Simulation summary

With PBEsol+DMFT at 600 K, paramagnetic, we obtain for MnNbO4 [P-1] (double counting: following, kelvin: 600) a paramagnet's gap by DMFT of 1.6 eV, a paramagnet's largest lasting local moment along one axis by DMFT of 3.9 μB and a largest instantaneous local moment along one axis by DMFT of 3.96 μB.

Experiment gives MnO2 (β, P42/mnm) a band gap of 0.26 eV. With PBEsol+DMFT at 600 K with no U on the anions, paramagnetic, we obtain for β-manganese dioxide [P4_2/mnm, No. 136] (double counting: following, kelvin: 600) a paramagnet's gap by DMFT of 0.9 eV, a paramagnet's largest lasting local moment along one axis by DMFT of 2.8 μB and a largest instantaneous local moment along one axis by DMFT of 3.03 μB.

With PBEsol+DMFT at 600 K with a fixed double counting, paramagnetic, we obtain for Co2Rh4GaAl [R-3m] (double counting: fixed, kelvin: 600) a paramagnet's gap by DMFT of 0.0 eV, a paramagnet's largest lasting local moment along one axis by DMFT of 1.9 μB and a largest instantaneous local moment along one axis by DMFT of 2.06 μB.

With PBEsol+DMFT at 600 K, paramagnetic, we obtain for sodium ferrite [P3_121, No. 152] (double counting: following, kelvin: 600) a paramagnet's gap by DMFT of 3.8 eV, a paramagnet's largest lasting local moment along one axis by DMFT of 4.6 μB and a largest instantaneous local moment along one axis by DMFT of 4.68 μB.

With PBEsol+DMFT at 600 K with a fixed double counting, paramagnetic, we obtain for ZrCoP [Pnma, No. 62] (double counting: fixed, kelvin: 600) a paramagnet's gap by DMFT of 0.0 eV, a mass enhancement by DMFT of 1.2, an electronic heat capacity coefficient γ by DMFT, per formula unit of 0.90 mJ/(mol K²), a paramagnet's largest lasting local moment along one axis by DMFT of 0.1 μB and a largest instantaneous local moment along one axis by DMFT of 1.39 μB.

Calculations on FeNiP [I-4m2] (double counting: fixed, kelvin: 600) with PBEsol+DMFT at 600 K with a fixed double counting, paramagnetic yield a paramagnet's gap by DMFT of 0.0 eV, a mass enhancement by DMFT of 1.6, an electronic heat capacity coefficient γ by DMFT, per formula unit of 8.8 mJ/(mol K²), a paramagnet's largest lasting local moment along one axis by DMFT of 0.5 μB and a largest instantaneous local moment along one axis by DMFT of 1.82 μB.

With PBEsol+DMFT at 600 K with U = 4.5 eV, paramagnetic, we obtain for MnNbBr6 [P312, No. 149] (u: 4.5, double counting: following, kelvin: 600) a paramagnet's gap by DMFT of 0.0 eV, a paramagnet's largest lasting local moment along one axis by DMFT of 4.8 μB and a largest instantaneous local moment along one axis by DMFT of 4.81 μB.

With PBEsol+DMFT at 600 K with a fixed double counting, paramagnetic, we obtain for ZrFe4As2 [P4_2/mnm, No. 136] (double counting: fixed, kelvin: 600) a paramagnet's gap by DMFT of 0.0 eV, a mass enhancement by DMFT of 2.0, an electronic heat capacity coefficient γ by DMFT, per formula unit of 54.2 mJ/(mol K²), a paramagnet's largest lasting local moment along one axis by DMFT of 0.8 μB and a largest instantaneous local moment along one axis by DMFT of 1.94 μB.

With PBEsol+DMFT at 600 K with a fixed double counting, paramagnetic, we obtain for TbMnC2 [Amm2, No. 38] (double counting: fixed, kelvin: 600) (remark: 4f levels left out; 4f moments left out) a paramagnet's gap by DMFT of 0.0 eV, a lasting local moment by DMFT of 1.8 μB and an instantaneous local moment by DMFT of 2.54 μB.

Calculations on Sr2CoNCl2 [Immm, No. 71] (double counting: following, kelvin: 600) with PBEsol+DMFT at 600 K, paramagnetic yield a paramagnet's gap by DMFT of 0.0 eV, a paramagnet's largest lasting local moment along one axis by DMFT of 1.7 μB and a largest instantaneous local moment along one axis by DMFT of 1.98 μB.

Calculations on NaVWCl6 [P312, No. 149] (double counting: following, kelvin: 600) with PBEsol+DMFT at 600 K, paramagnetic yield a paramagnet's gap by DMFT of 0.0 eV, a paramagnet's largest lasting local moment along one axis by DMFT of 2.6 μB and a largest instantaneous local moment along one axis by DMFT of 2.75 μB.

With PBEsol+DMFT at 600 K with U = 5.4 eV and a fixed double counting, paramagnetic, we obtain for Zr5Mn5Si5H3 [Pmmn, No. 59] (u: 5.4, double counting: fixed, kelvin: 600) a paramagnet's gap by DMFT of 0.0 eV, a paramagnet's largest lasting local moment along one axis by DMFT of 2.0 μB and a largest instantaneous local moment along one axis by DMFT of 2.66 μB.

Calculations on Co2NiZn [Pmma, No. 51] (double counting: fixed, kelvin: 600) with PBEsol+DMFT at 600 K with a fixed double counting, paramagnetic yield a paramagnet's gap by DMFT of 0.0 eV, a mass enhancement by DMFT of 2.2, an electronic heat capacity coefficient γ by DMFT, per formula unit of 47.4 mJ/(mol K²), a paramagnet's largest lasting local moment along one axis by DMFT of 0.8 μB and a largest instantaneous local moment along one axis by DMFT of 1.61 μB.

With PBEsol+DMFT at 600 K, paramagnetic, we obtain for NiPdO2 [R-3m] (double counting: following, kelvin: 600) a paramagnet's gap by DMFT of 0.0 eV, a mass enhancement by DMFT of 3.0, an electronic heat capacity coefficient γ by DMFT, per formula unit of 28.7 mJ/(mol K²), a paramagnet's largest lasting local moment along one axis by DMFT of 1.1 μB and a largest instantaneous local moment along one axis by DMFT of 1.53 μB.

With PBEsol+DMFT at 600 K with a fixed double counting, paramagnetic, we obtain for ThCo3Ni2 [P6/mmm] (double counting: fixed, kelvin: 600) a paramagnet's gap by DMFT of 0.0 eV, a mass enhancement by DMFT of 1.9, an electronic heat capacity coefficient γ by DMFT, per formula unit of 59.4 mJ/(mol K²), a paramagnet's largest lasting local moment along one axis by DMFT of 0.6 μB and a largest instantaneous local moment along one axis by DMFT of 1.57 μB.

Calculations on dicobalt phosphide [Fm-3m, No. 225] (double counting: fixed, kelvin: 600) with PBEsol+DMFT at 600 K with a fixed double counting, paramagnetic yield a paramagnet's gap by DMFT of 0.0 eV, a mass enhancement by DMFT of 1.3, an electronic heat capacity coefficient γ by DMFT, per formula unit of 4.5 mJ/(mol K²), a paramagnet's largest lasting local moment along one axis by DMFT of 0.1 μB and a largest instantaneous local moment along one axis by DMFT of 1.37 μB.

With PBEsol+DMFT at 600 K with a fixed double counting, paramagnetic, we obtain for LiScFe2P2 [Pmn21] (double counting: fixed, kelvin: 600) a paramagnet's gap by DMFT of 0.0 eV, a mass enhancement by DMFT of 2.8, an electronic heat capacity coefficient γ by DMFT, per formula unit of 44.6 mJ/(mol K²), a paramagnet's largest lasting local moment along one axis by DMFT of 1.3 μB and a largest instantaneous local moment along one axis by DMFT of 2.12 μB.

With PBEsol+DMFT at 600 K with U = 6.8 eV, paramagnetic, we obtain for BeCoCl4 [I-4] (u: 6.8, double counting: following, kelvin: 600) a paramagnet's gap by DMFT of 4.1 eV, a paramagnet's largest lasting local moment along one axis by DMFT of 2.9 μB and a largest instantaneous local moment along one axis by DMFT of 2.89 μB.

Calculations on Co2PdBe2 [I4/mmm, No. 139] (double counting: fixed, kelvin: 600) with PBEsol+DMFT at 600 K with a fixed double counting, paramagnetic yield a paramagnet's gap by DMFT of 0.0 eV, a mass enhancement by DMFT of 2.0, an electronic heat capacity coefficient γ by DMFT, per formula unit of 36.7 mJ/(mol K²), a paramagnet's largest lasting local moment along one axis by DMFT of 0.6 μB and a largest instantaneous local moment along one axis by DMFT of 1.46 μB.

With PBEsol+DMFT at 600 K, paramagnetic, we obtain for Cs3NiO4 [P2_1/m, No. 11] (double counting: following, kelvin: 600) a paramagnet's gap by DMFT of 0.0 eV, a mass enhancement by DMFT of 1.5, an electronic heat capacity coefficient γ by DMFT, per formula unit of 63.9 mJ/(mol K²), a paramagnet's largest lasting local moment along one axis by DMFT of 0.7 μB and a largest instantaneous local moment along one axis by DMFT of 1.42 μB.

Calculations on ThMn2Al3 [P6/mmm] (double counting: fixed, kelvin: 600) with PBEsol+DMFT at 600 K with a fixed double counting, paramagnetic yield a paramagnet's gap by DMFT of 0.0 eV, a paramagnet's largest lasting local moment along one axis by DMFT of 2.7 μB and a largest instantaneous local moment along one axis by DMFT of 3.10 μB.

Calculations on NaCu3Co4O12 [Im-3, No. 204] (double counting: fixed, kelvin: 600) with PBEsol+DMFT at 600 K with a fixed double counting, paramagnetic yield a paramagnet's gap by DMFT of 0.0 eV, a mass enhancement by DMFT of 1.7, an electronic heat capacity coefficient γ by DMFT, per formula unit of 99.8 mJ/(mol K²), a paramagnet's largest lasting local moment along one axis by DMFT of 0.5 μB and a largest instantaneous local moment along one axis by DMFT of 1.41 μB.

With PBEsol+DMFT at 600 K, paramagnetic, we obtain for Sr3NiH2O3 [P4/mmm] (double counting: following, kelvin: 600) a paramagnet's gap by DMFT of 0.0 eV, a mass enhancement by DMFT of 2.1, an electronic heat capacity coefficient γ by DMFT, per formula unit of 6.5 mJ/(mol K²), a paramagnet's largest lasting local moment along one axis by DMFT of 0.4 μB and a largest instantaneous local moment along one axis by DMFT of 1.10 μB.

With PBEsol+DMFT at 600 K, paramagnetic, we obtain for NaRuO3 [Pnna, No. 52] (double counting: following, kelvin: 600) a paramagnet's gap by DMFT of 0.0 eV, a mass enhancement by DMFT of 1.5, an electronic heat capacity coefficient γ by DMFT, per formula unit of 5.4 mJ/(mol K²), a paramagnet's largest lasting local moment along one axis by DMFT of 0.5 μB and a largest instantaneous local moment along one axis by DMFT of 1.78 μB.

Calculations on alpha-ferrous sulfate (double counting: following, kelvin: 600) with PBEsol+DMFT at 600 K, paramagnetic yield a paramagnet's gap by DMFT of 4.4 eV, a paramagnet's largest lasting local moment along one axis by DMFT of 3.9 μB and a largest instantaneous local moment along one axis by DMFT of 3.89 μB.

Calculations on MnMoCl6 [R-3, No. 148] (u: 5.8, double counting: following, kelvin: 600) with PBEsol+DMFT at 600 K with U = 5.8 eV, paramagnetic yield a paramagnet's gap by DMFT of 0.0 eV, a paramagnet's largest lasting local moment along one axis by DMFT of 4.8 μB and a largest instantaneous local moment along one axis by DMFT of 4.84 μB.

With PBEsol+DMFT at 600 K with no U on the anions, paramagnetic, we obtain for Cu2ZnO4 [Fd-3m, No. 227] (double counting: following, kelvin: 600) a paramagnet's gap by DMFT of 0.0 eV, a mass enhancement by DMFT of 1.4, an electronic heat capacity coefficient γ by DMFT, per formula unit of 26.7 mJ/(mol K²), a paramagnet's largest lasting local moment along one axis by DMFT of 0.3 μB and a largest instantaneous local moment along one axis by DMFT of 0.89 μB.

Calculations on CoWO4·H2O [C2/m, No. 12] (double counting: following, kelvin: 600) with PBEsol+DMFT at 600 K, paramagnetic yield a paramagnet's gap by DMFT of 1.8 eV, a paramagnet's largest lasting local moment along one axis by DMFT of 2.9 μB and a largest instantaneous local moment along one axis by DMFT of 2.89 μB.

Calculations on BaLaMnO4 [I4mm, No. 107] (double counting: following, kelvin: 600) with PBEsol+DMFT at 600 K, paramagnetic yield a paramagnet's gap by DMFT of 0.5 eV, a paramagnet's largest lasting local moment along one axis by DMFT of 3.9 μB and a largest instantaneous local moment along one axis by DMFT of 3.95 μB.

Calculations on Cr4MnGaSi2 [I4/mcm, No. 140] (double counting: fixed, kelvin: 600) with PBEsol+DMFT at 600 K with a fixed double counting, paramagnetic yield a paramagnet's gap by DMFT of 0.0 eV, a mass enhancement by DMFT of 2.4, an electronic heat capacity coefficient γ by DMFT, per formula unit of 55.3 mJ/(mol K²), a paramagnet's largest lasting local moment along one axis by DMFT of 1.7 μB and a largest instantaneous local moment along one axis by DMFT of 2.52 μB.

Calculations on CaAcV2O6 [Imm2, No. 44] (double counting: fixed, kelvin: 600) with PBEsol+DMFT at 600 K with a fixed double counting, paramagnetic yield a paramagnet's gap by DMFT of 0.0 eV, a mass enhancement by DMFT of 2.3, an electronic heat capacity coefficient γ by DMFT, per formula unit of 24.5 mJ/(mol K²), a paramagnet's largest lasting local moment along one axis by DMFT of 0.9 μB and a largest instantaneous local moment along one axis by DMFT of 1.79 μB.

In experiments on CrSbS3 (Pnma), the band gap is 0.9 eV (resistivity against temperature). Calculations on CrSbS3 [Pnma] (double counting: following, kelvin: 600) with PBEsol+DMFT at 600 K, paramagnetic yield a paramagnet's gap by DMFT of 1.2 eV, a paramagnet's largest lasting local moment along one axis by DMFT of 3.1 μB and a largest instantaneous local moment along one axis by DMFT of 3.33 μB.